{"formula": "Gd2Fe3Si5 (Sc2Fe3Si5 type, P4/mnc, Z = 4)", "source": "experimental", "unit cell volume [Å³]": 604.3}
{"formula": "FeH9C5Br4N2 (P21, Z = 2, 300 K, diffraction)", "source": "experimental", "unit cell volume [Å³]": 654.8}
{"formula": "LaCoO3 (rhombohedral perovskite (hexagonal axes), R-3c, hexagonal axes, 30 atoms per cell, ceramic, X-ray diffraction)", "source": "experimental", "unit cell volume [Å³]": 336.1}
{"formula": "YCo2 (MgCu2 type (C15), Fd-3m, 24 atoms per cell)", "source": "experimental", "unit cell volume [Å³]": 374.8}